First-principles data

SrCaZrTiO6 [F-43m] by DFT-HSE06 => computed Eg^dir 4.02 eV, computed SOC-corrected band gap 4.00 eV
Li2Fe2Si4O11 [P-1] by r2SCAN+U => computed Eg^dir 3.28 eV
KFe2Al3Si2O10(OH)2 [P1] by r2SCAN+U => computed Eg^dir 3.27 eV
Ba2MgMoO6 [Fm-3m] by DFT-HSE06 => computed Eg^dir 3.51 eV, computed SOC-corrected band gap 3.45 eV; vs measured: band gap = 2.7 eV (powder, diffuse reflectance)
Ca3Al2Ge3O12 [Ia-3d] by DFT-HSE06 => computed Eg^dir 5.68 eV; vs measured: optical gap = 6.0 eV (garnet, approximate, absorption edge near 210 nm, diffuse reflectance)
CuSbOSe [Pmc2_1] by DFT-HSE06 => computed Eg^dir 1.27 eV, computed SOC-corrected band gap 1.24 eV, computed minimum direct band gap with spin-orbit coupling 1.24 eV
Tl2SrSe2 [R-3m] by HSE06+D3 => computed Eg^dir 1.79 eV, computed SOC-corrected band gap 1.54 eV, calculated density 7.19 g/cc, signed distance to the hull of all other phases (positive above) 12 meV per atom
pyrite-type GeN2 by r2SCAN+rVV10 => computed Eg^dir 3.50 eV